Computed values

r2SCAN+U run on LaCo3Cr4O12 in Im-3 finished: one-dimensional rms displacement of La atoms at 0 K = 0.030 angstrom, one-dimensional rms displacement of Co atoms at 0 K = 0.036 angstrom, one-dimensional rms displacement of Cr atoms at 0 K = 0.034 angstrom, one-dimensional rms displacement of O atoms at 0 K = 0.052 angstrom
DFT-r2SCAN run on Mg8Ti4O7N5 in C2/m finished: lowest principal plasma energy = 0.01 eV, plasma frequency anisotropy ωp,mid/ωp,max along the principal axes = 0.84, solar-weighted absorptance of a planar surface = 62 %, daylight transmittance at a film thickness of 200 nm = 1 %, plasmonic figure of merit −ε′/ε″ at 555 nm = 0.00, reflectance (555 nm) = 16 %
r2SCAN + SOC run on trigonal Ge2As2Te5 in P-3m1 (remark: The undoped crystal's own electrons and holes change the coefficient by 10 μV/K or more up to 10¹⁸ per cm³ at 300 K, up to 10¹⁹ at 600 K and up to 10²⁰ at 900 K, and the second set's often at heavier doping and lower temperature too. Those values hang on the gap, and on giving electrons and holes the same relaxation time. r2SCAN usually makes a gap too narrow. HSE06 gives these bands a gap of 0.37 eV) finished: Seebeck coefficient S of the undoped material at 300 K = 50 uV/K, Seebeck coefficient S of the undoped material at 600 K = 30 uV/K, Seebeck coefficient S of the undoped material at 900 K = -2 uV/K
r2SCAN+D3(BJ) run on CdGeTeO6 in P-31m, -1% biaxial strain in the (0001) plane finished: theoretical band gap = 0.00 eV
DFT-r2SCAN run on melilite-type Er2Be2GeO7 finished: one-dimensional rms displacement of Er atoms at 298 K = 0.065 angstrom, one-dimensional rms displacement of Be atoms at 298 K = 0.070 angstrom, one-dimensional rms displacement of Ge atoms at 298 K = 0.057 angstrom, one-dimensional rms displacement of O atoms at 298 K = 0.074 angstrom
DFT-PBEsol run on orthorhombic MgCd2Zn2S5 in Imm2, (001) plane strained biaxially by +0.5% finished: cell volume per atom = 22.0 Å³/atom
r2SCAN shifted to the HSE06 gap run on orthorhombic Ba4Ti3O10 in Fmm2 finished: index of refraction along a at a wavelength of 589 nm = 2.23, nb(589 nm) = 2.27, refractive index nc at 589 nm = 2.19
r2SCAN0 run on B2 TiNi finished: C33 = 245 GPa, C44 = 130 GPa, C66 = 130 GPa; vs experiment: C44 = 40 GPa (B2)
DFT-r2SCAN run on Ti2VMo2 in R-3m, at 4 GPa finished: density of states N(E) averaged over approximately EF ± 0.2 eV = 1.212 states/eV per atom
DFT-PBEsol run on RbLi2ScP2 in P-3m1 finished: frequency of the lowest Γ-point optical mode (negative values denote imaginary frequencies) = 65.78 1/cm
DFT-HSE06 run on tetragonal Cu3AsS4 finished: theoretical smallest valence-to-conduction band separation at the same k-point = 1.25 eV, theoretical fundamental gap including spin–orbit effects = 1.17 eV, mass density = 4.43 g/cm3, decomposition energy (negative if stable) = -31 meV per atom; vs experiment: band gap = 1.2 eV, density = 4.4 g/cm³ (luzonite, specific gravity of mineral)
r2SCAN+U run on rhombohedral La2ZnMnO6 in R-3 finished: net spin moment = 0.00 Bohr magnetons per atom
r2SCAN with HSE06 band edges run on hexagonal Dy2O3, Mg_Dy, Δμ at the growth limit of lowest defect ΔHf (remark: further charges may be stable) finished: formation energy E_f of the defect with charge +1 for a Fermi level at the top of the valence band = 1.58 eV, formation energy E_f of the defect with charge 0 for a Fermi level at the top of the valence band = 1.83 eV, formation energy E_f of the defect with charge -1 for a Fermi level at the top of the valence band = 2.81 eV
r2SCAN with HSE06 band edges run on LaZn/AlGaN2(0001) stack (remark: this method failed its lab check) finished: n-type barrier height = 0.58 eV, p-type barrier height = 3.60 eV
DFT-r2SCAN run on Y3O3S in R-3 finished: average phonon frequency of the Y atoms = 184 1/cm, average phonon frequency of the O atoms = 406 1/cm, average phonon frequency of the S atoms = 246 1/cm
r2SCAN shifted to the HSE06 gap run on rhombohedral GdScO3 in R-3 finished: energy at which direct absorption first reaches 1 per micrometre = 6.16 eV, theoretical optical absorption onset relative to Eg = 0.17 eV, energy at which direct absorption first reaches 10 per micrometre = 6.27 eV, coefficient of direct absorption for 589 nm light = 0.00 per μm, ideal solar conversion efficiency of a 0.5 micron thick PV cell without phonon-assisted absorption = 0.0 %
HSE06 + SOC run on monoclinic AgZnPO4 in P21/c, p-type conduction finished: thermoelectric power at 900 K and a carrier density of 1e+18 cm⁻³ = 822 uV/K, thermoelectric power at 900 K and a carrier density of 1e+19 cm⁻³ = 624 uV/K, thermoelectric power at 900 K and a carrier density of 1e+20 cm⁻³ = 425 uV/K, thermoelectric power at 900 K and a carrier density of 1e+21 cm⁻³ = 225 uV/K
r2SCAN + SOC run on cubic ZrCoPtZn in F-43m finished: mL(Pt) with spins along the c direction = 0.027 Bohr magnetons, orbital contribution to the Co magnetic moment with spins oriented along the a axis = 0.044 Bohr magnetons, orbital contribution to the Pt magnetic moment with spins oriented along the a axis = 0.009 Bohr magnetons
r2SCAN+rVV10 run on orthorhombic SrCdGeSe4 in Ama2 finished: hole effective mass along the b axis = 0.39 mₑ, hole effective mass along the c axis = 0.96 mₑ, hole effective mass along [100] = 2.2 mₑ
PET-OMat-S (machine-learned potential) run on HfZrAl in P63/mmc finished: frequency of the lowest Γ-point optical mode (negative values denote imaginary frequencies) = 55.20 1/cm
DFT-r2SCAN run on orthorhombic LiSr2NH2 in Pnma, T = 300 K finished: cubic anharmonic force as a percentage of the harmonic force at classical thermal displacements = 20, percentage contribution of four-phonon processes to the scattering of heat-carrying phonons = 8, wave-like tunneling share of κL in percent = 8
SevenNet-0 (machine-learned potential) run on cubic Hf3NbAl12 in Im-3m finished: cell volume per atom = 16.8 Å³/atom
r2SCAN+rVV10 run on trigonal LaSiBr in P-3m1 finished: cell volume per atom = 27.5 Å³/atom
r2SCAN+U run on monoclinic Li2NiO3 in C2/m, T = 300 K finished: upper cut-off frequency enclosing 50% of the integrated spectral thermal conductivity κ(ω) for 100 nm grains = 150 1/cm, upper cut-off frequency enclosing 90% of the integrated spectral thermal conductivity κ(ω) for 100 nm grains = 366 1/cm
N12 run on orthorhombic BaSb2O6 in Pbam finished: vt (polycrystal) = 3.452 km s⁻¹, elastic-constant Debye temperature TD = 480.3 K
HSE06, as a correction to r2SCAN+rVV10 run on TbZnPO in R-3m, (0001) surface (remark: 4f levels left out) finished: surface ionization energy (HSE06) = 4.52 eV, E_vac − E_CBM (HSE06, most stable face) = 2.46 eV
r2SCAN+U run on monoclinic Ba2CuZnMn2F14 in C2/c finished: effective mass of electrons = 17.00 mₑ
DFT-r2SCAN run on monoclinic Mn4Fe3CuAs4 in Pm finished: bulk modulus K = 89 GPa
DFT-r2SCAN run on cubic ScZrCoCu in F-43m finished: average Bader volume per Sc atom = 10.9 Å3, average Bader volume per Zr atom = 15.4 Å3, average Bader volume per Co atom = 20.6 Å3, average Bader volume per Cu atom = 19.3 Å3
DFT-r2SCAN run on rhombohedral ordered Cs1.5K0.5O3 in R-3c finished: worst-axis ρ0λ = 151 ×10⁻¹⁶ Ω m², current spin polarisation P = -100 %
DFT-r2SCAN run on BiSc2MoO8 in Cmmm finished: electronic density of states N(EF) with SO coupling = 0.14 per eV per atom
DFT-r2SCAN run on tetragonal ZrAl2Ga in I4/mmm finished: mass density = 5.112 g/cm3, average distance from each atom to its closest neighbor = 2.765 angstrom, lattice parameter a = 3.911 angstrom, unit-cell edge length c = 9.128 angstrom, Al-site bond length averaged over the 12 nearest neighbours = 2.925 angstrom